DFT results

Crystal, Space group, System, expt., Method, Computed width of the largest electronic gap close to EF [eV], Computed energy of the lowest unoccupied state relative to the highest occupied state [eV]
wolframite-type MgWO₄, P2/c, "Sr at the Mg position (Sr_Mg), 12.5% Sr", "undoped MgWO4 (wolframite, monoclinic, P2/c): band gap 4.06 eV", DD-PBE0, 5.696, 5.696